With DFT (r2SCAN), we obtain for B1 CaO (at 4 GPa) a volume of 13.5 Å³/atom. When CaO (Fm-3m) at ambient pressure is measured, the volume is 13.95 Å³/atom (298 K, diffraction).
Calculations on α′-Ag<sub>3</sub>In with AM05 yield a density of states within about 0.2 eV of the Fermi level of 0.290 states/eV per atom and a mean Fermi velocity of 12.46 10⁵ m/s.
With an independent-particle absorption spectrum (r²SCAN, shifted to HSE06's gap), we obtain for ZrSnCl<sub>6</sub> in No. 163 (gap: HSE06, wavelength: 589, thickness: 500) a computed height of the onset of absorption above the band gap of 0.03 eV, a refractive index at 589 nm of 2.05 and a birefringence at 589 nm of 0.216.
With DFT (r2SCAN), we obtain for SnBrF in No. 64 an electronic permittivity of 4.72.
Calculations on Fe2P-type Pd<sub>2</sub>Ge with DFT (r2SCAN) yield an energy of formation of -0.52 eV/atom.
With vdW-DF-cx, we obtain for h-BN in P63/mmc (-2.4% biaxial strain in the (0001) plane) a mean electron mass of 0.45 m_e.
With SevenNet-0 (machine-learned potential), we obtain for Pb2ZrHfO6 in P4mm a lowest optical phonon at the zone centre (negative if imaginary) of -52.00 cm⁻¹.
With hybrid DFT (HSE06), we obtain for K2(ClF4)(HF2) in P4/mbm (remark: without LO-TO splitting) a top optical phonon of 1371 cm-1.
Calculations on CuHg<sub>2</sub>Se in No. 166 with r²SCAN+rVV10 yield a width of the hyperbolic range of photon energy of 1.20 eV, a chroma C* of 4, a lightness L* of 66, a redness a* of -4, a yellowness b* of -1 and a least plasma energy over polarisations of 3.96 eV.
Calculations on MgAl<sub>2</sub>S<sub>4</sub> in No. 20 with DFT-PBEsol yield a computed band gap of 3.22 eV. Experiment gives MgAl2S4 (Pnma) a band gap of 4.33 eV (single crystal, 13 K, optical absorption).
Calculations on LiMg<sub>2</sub>BC<sub>2</sub> in No. 136 with DFT-PBE yield a density of 2.11 g/cm³, an energy above competing phases of 145 meV/atom and a cohesive energy of 4.48 eV/atom.
With DFT-PBE, we obtain for substitutional boron on the carbon site (next to 4 V and 2 W) in WVC<sub>2</sub> in No. 25 (25% B) a density of states within about 0.4 eV of the Fermi level of 0.785 states/eV per atom, a spin polarisation near the Fermi level of -4.57 %, a net spin moment of the cell of 0.460 μB and a largest spin moment on one atom of 0.131 μB.